* Sc5Ga3 [P6_3/mcm]: r2SCAN0 volume per atom 21.1 Å^3/atom
* Li5TaO5 [C2/m]: DFT (r2SCAN) volume per atom 9.7 Å^3/atom
* ordered Ge0.5Si2.5C [I-4]: SevenNet-0 (machine-learned potential) volume per atom 14.7 Å^3/atom
* B4C [Cm]: vdW-DF-cx volume per atom 7.3 Å^3/atom
* PdPtAl [Pnma]: DFT (r2SCAN) volume per atom 14.4 Å^3/atom
* Fr3Be2F8 [R-3m]: DFT (r2SCAN) volume per atom 19.3 Å^3/atom
* Zr5GeBi3 [P6_3/mcm]: DFT (r2SCAN) volume per atom 22.4 Å^3/atom
* GdScO3 [R-3c]: DFT (r2SCAN) volume per atom 12.6 Å^3/atom [experiment: GdScO3 (Pnma): volume = 12.47 Å³/atom (diffraction)]
* PbCdS2 [P3m1]: DFT-PBEsol volume per atom 28.9 Å^3/atom
* Mn2Ge [Pnma]: DFT (r2SCAN) volume per atom 15.0 Å^3/atom
* CaPuTiO6 [P-31c]: DFT (r2SCAN) volume per atom 13.5 Å^3/atom
* TaMo2 [Cmcm]: DFT (r2SCAN) volume per atom 16.3 Å^3/atom
* La6Ni2Cu [Immm]: DFT (r2SCAN) volume per atom 28.0 Å^3/atom
* cubic InAs [F-43m]: HSE06+D3 volume per atom 27.3 Å^3/atom [experiment: volume = 27.79 Å³/atom (diffraction)]
* Ta2MoC3 [C2/m]: DFT (r2SCAN) volume per atom 10.9 Å^3/atom
* Cs3Sr(BO3)2 [P-3m1]: DFT (r2SCAN) volume per atom 19.4 Å^3/atom
* CeOs4P12 [Im-3]: LAK volume per atom 15.8 Å^3/atom
* ZrS2 [P6_3mc], +2.4% uniaxial strain along [0001]: HSE06+D3 volume per atom 24.0 Å^3/atom
* Y2ZnGa3 [P3m1]: PET-MAD-S 1.6 (machine-learned potential) volume per atom 20.2 Å^3/atom
* Cd2BaP2 [I4/mmm]: DFT-PBEsol volume per atom 23.8 Å^3/atom
* C21H16Cl2O [P-1]: r2SCAN+rVV10 volume per atom 10.5 Å^3/atom
* Bi2ZrO5 [Cmc2_1]: DFT-PBEsol volume per atom 16.2 Å^3/atom
* In7GaTe3Se5 [P3m1], +1.5% biaxial strain in the (0001) plane: HSE06+D3 volume per atom 32.5 Å^3/atom
* ordered Mg0.5Zn0.5O [Cmmm], at 4.5 GPa: rigid-ion Morse (force field) volume per atom 11.9 Å^3/atom